Crystal & Symmetry & Case & Method & Remark & Result & experiment \\
\hline
ordered CdTe₀.₇₅Se₀.₂₅ & Pmm2 & - & r2SCAN & - & index of refraction for a-polarized light 2.707; refractive index for polarisation parallel to the b-axis 2.711; n (E ∥ c) 2.704 & - \\
CoCu₇ & Fm-3m & - & r2SCAN & - & bare intraband plasma frequency ħω_p 5.21 eV; smallest eigenvalue of the unscreened plasma frequency tensor 4.89 eV; first (lowest) plasmon energy 10.64 eV; plasmonic figure of merit −ε′/ε″ at 633 nm 1.2; solar absorptance of an opaque sample 24 %; luminous transmittance of a 10 nm thick film 33 % & - \\
KBa3Ca12Nb16O48 & Fm-3 & wavelength: 633, thickness: 10 & r2SCAN, for the best-conducting or the mean polarisation & - & first plasmon energy Ep (best-conducting or mean polarisation) 2.08 eV & - \\
Ba2Si3O8 & P21 & Al on Si's site, site 2a at 0.47 0.53 0.81 & r2SCAN with HSE06 band edges & - & ZPL (e⁻ capture at q = 0) 5.06 eV; ⟨ħω⟩ (e⁻ capture, initial q = 0) 63 meV; vertical emission energy for radiative electron capture by the 0 state 4.05 eV & - \\
MgZnO2 & I41/amd & -2.25% biaxial strain in the (001) plane & evGW@r2SCAN & - & computed min. direct gap 6.027 eV & MgZnO2 (alloy, P63mc): band gap 4.5 eV (film) \\
HoCuS₂ & Pnma & Cu vacancy defect (v_Cu), in the growth environment that most promotes this defect & r2SCAN with HSE06 band edges & - & E_form (EF at midgap) -0.20 eV & - \\
Cd4TeSeS2 & I-42m & electrons & r2SCAN + spin-orbit coupling & - & Seebeck coefficient at 300 K and a carrier concentration of 1e+18 cm⁻³ -227 μV/K; Seebeck coefficient at 300 K and a carrier concentration of 1e+19 cm⁻³ -80 μV/K; Seebeck coefficient at 300 K and a carrier concentration of 1e+20 cm⁻³ -23 μV/K & - \\
ilmenite-type ZnSnO₃ & R-3 & - & r2SCAN & - & hull distance 55 meV atom⁻¹; energy of cohesion 4.37 eV atom⁻¹; density 6.76 g/cm^3; SOC-corrected formation energy -1.716 eV atom⁻¹ & - \\
BaCuO₂ & Cmcm & (0 0 1)-oriented surface, BaCuO₂-terminated, with BaCuO₂, pattern: 1 of 2 that end so beneath, from the bulk band edges & HSE06 & - & surface ionization potential (IP) 4.1 eV & - \\
SrLa₂Ir & R3m & - & r2SCAN & - & maximum ρλ over the transport axes 28.6 ×10⁻¹⁶ Ω m² & - \\
PuAm₄O₁₀ & I4/mmm & - & r2SCAN & - & formation enthalpy -3.2 eV atom⁻¹ & - \\
Na₂Te₂O₅ & C2/c & N on the O site (N_O), on the 8f position with (x, y, z) = (0.15, 0.5, 0.25) & r2SCAN with HSE06 band edges & further charges may be stable & ZPL (e⁻ capture at q = 0) 3.14 eV; Franck-Condon shift dFC for capture of an electron by a center of charge 0 1.08 eV; ⟨ħω⟩ (e⁻ capture, initial q = 0) 48 meV; HR factor S, lower limit (e⁻ capture, charge state 0) 22.5; vertical emission energy for radiative electron capture by the 0 state 2.07 eV & - \\